Y₂CuGe₆ (yttrium copper germanide) (Amm2, no. 38) | r²SCAN | shear modulus 52.3 GPa | Young's modulus 131 GPa
CoNi₂Si₆ (cobalt nickel silicide) (P3̄m1, no. 164), (101̄0)-oriented surface, 9.9 Å slab | LDA | work function 4.92 eV
Nb2Hf2C3 (I4/mmm) | PBEsol | formation energy -0.69 eV per atom
Na2TiNiH6 (P4mm) | r2SCAN+rVV10 | width of the clear window above the lowest plasmon 0.00 eV | width of the hyperbolic range of photon energy 0.23 eV | chroma C* 8 | lightness L* 65 | redness a* 8 | yellowness b* -3
BC₂N (Amm2, no. 38) | HSE06 | calculated least direct gap 1.82 eV
ReIr₃ intermetallic (Pm3̄m, no. 221) | PBE | density 21.79 g/cm³ | energy above competing phases 46 meV/atom | cohesive energy 7.56 eV/atom | states at Fermi level 1.00 per eV per atom
Cr₂B₃ (chromium boride) (Cmcm, no. 63) | r²SCAN | volume 8.1 Å³ per atom; vs observed: volume = 8.10 Å³/atom (diffraction)
NaSbO2 (C2/c) | HSE06, on the structure from r2SCAN | electronic permittivity in HSE06 3.91
YCH (C2/m, no. 12) | r2SCAN with the coupling to phonons | Sommerfeld coefficient γ in r2SCAN 2.22 mJ/(mol K²)
Zr₅Os₄Cu intermetallic (P4/nmm, no. 129) | r²SCAN | magnetic moment 0.00 μB per atom
KAlGe (P4/nmm) | r2SCAN+rVV10 | volume 24.9 Å³ per atom
La2PdH2O2 (Cmce) | r²SCAN | density 6.59 g/cm³ | cohesive energy 5.30 eV/atom
Er2MgSe4 (Fd-3m) | r2SCAN+rVV10 | density 5.92 g/cm³ | energy above competing phases 4 meV/atom
B₅PSe₂S₂ (P3m1, no. 156) | r2SCAN+rVV10 | energy above competing phases 50 meV/atom
1T-HfS2 (P-3m1), sheet, 4 layers | PET-OMAD-S+D3(BJ) (machine-learned potential) | cleavage energy 0.69 J/m²
NaTa₂O₆ (sodium tantalum oxide) (Fd3̄m, no. 227) | MACE-MPA-0 (machine-learned potential) | volume 16.7 Å³ per atom